When the (100) surface of Zn2SeTe (Pmn21) (4.1 Å film) is calculated with HSE06@PBE, the calculated minimum vertical band gap is 3.623 eV. Experimentally, bulk ZnSe0.5Te0.5 (alloy, F-43m) has a band gap of 2.3 eV. When annealed Ga-doped Ge (Ga content 10^20.29 cm⁻³, growth temperature 850 °C, hydrogen pressure during growth 10^−1.5 bar, annealing temperature 650 °C) is calculated with r2SCAN, the log10 p (cm^-3) is 20.29, the acceptor depth is 0.00847 eV and the decimal logarithm of the solubility in atoms per cubic centimetre is 20.91. We ran HSE06 on tetragonal BaLa₂ZnO₅ (I4/mcm) and found that its calculated minimum direct energy gap is 4.93 eV. We ran r2SCAN on CrB-type calcium monosilicide (Cmcm) (+1.6% biaxial strain in the (001) plane) and found that its lowest Γ-point phonon frequency excluding acoustic modes (imaginary reported as negative) is 137.9 1/cm, its λe-ph is 0.268 and its electron MFP at 300 K is 8.805 nm. We ran PBE on cubic TiVTe (F4̄3m) and found that its heat of formation is 0.2 eV atom⁻¹. When monoclinic RuP₄ (ruthenium tetraphosphide) (C2/m) is calculated with r2SCAN, the heat of formation is -0.5 eV atom⁻¹. When CaF2-type nickel disilicide (at 8 GPa) is calculated with PBEsol, the lowest Γ-point phonon frequency excluding acoustic modes (imaginary reported as negative) is 339.2 1/cm, the λe-ph is 0.271 and the electron MFP at 300 K is 13.94 nm. We ran PBE+D3(BJ) on NaCl-type calcium sulphide and found that its calculated minimum vertical band gap is 3.104 eV. As measured, it has a smallest direct gap of 5.3 eV. When rhombohedral ordered In₀.₅Al₀.₅N (R3m) (on the lattice of InGaN2) is calculated with r2SCAN, the lowest Γ-point phonon frequency excluding acoustic modes (imaginary reported as negative) is 151.1 1/cm. When a 2D form of trigonal TiPBr (P3m1) (3 layers) is calculated with rVV10, the cleavage energy Ecl is 0.4 J m-2. When orthorhombic YZn₂ (Imma) is calculated with PBEsol, Reuss's bound at 300 K, the Reuss-averaged bulk modulus at 300 K (PBEsol) is 70.5 GPa. We ran PBEsol on NbRuRhAl (P4mm) and found that its Debye temperature (elastic) is 432.9 K. When Na4WO5 (I4) is calculated with r2SCAN, the theoretical density is 4.76 g/cm^3, the formation energy ΔEcp relative to the most competing phases is 26 meV atom⁻¹ and the cohesive energy is 4.80 eV atom⁻¹. We ran r2SCAN+rVV10 on tetragonal K₃BP₂ (I4/mmm) and found that its magnetic moment is 0.0 μB per atom. When rhombohedral GeMo₂SnTe₆ (R3) (-1.5% biaxial strain in the (0001) plane) is calculated with r2SCAN, the calculated E_gap is 0.0 eV. When rhombohedral BiTi₂NS₂ (R3̄m) is calculated with r2SCAN, the magnetic moment is 0.0 μB per atom. When hexagonal TlRaLaBr₆ (P6̄) is calculated with r2SCAN+rVV10, the heat of formation is -2.1 eV atom⁻¹. We ran PBEsol on trigonal AgSn (P3̄m1) (on the lattice of AgAl) (remark: doubtful) and found that its mean density of states in a window of roughly ±0.2 eV centred on EF is 0.385 states/eV per atom and its avg. Fermi velocity vF is 9.777 10⁵ m/s. When K4VP2I2 (P42/m) is calculated with r2SCAN, the theoretical density is 2.24 g/cm^3, the formation energy ΔEcp relative to the most competing phases is 50 meV atom⁻¹ and the cohesive energy is 3.00 eV atom⁻¹. We ran PBEsol on Sc4AlGaN6 (C2/m) (+1.6% biaxial strain in the (001) plane) and found that its static dielectric constant κ is 143. When orthorhombic Ag₂MnCl₄ (Cmmm) is calculated with r2SCAN+U+rVV10, the theoretical density is 4.24 g/cm^3 and the formation energy ΔEcp relative to the most competing phases is 16 meV atom⁻¹. When moschelite (mercury(I) iodide) is calculated with rev-vdW-DF2, the mean atomic volume is 36 Å3/atom. When it is measured, the volume is 35.39 Å³/atom (diffraction). We ran PBEsol on rhombohedral Li₃Al₂ (R3̄m) and found that its ωln is 25.2 meV and its electron–phonon coupling constant times mean square phonon energy is 245 meV². When wurtzite cadmium(II) selenide (P6₃mc) is calculated with HSE06, the calculated minimum vertical band gap is 1.309 eV. In experiments on CdSe (P63mc), the band gap is 1.74 eV (α, 298 K).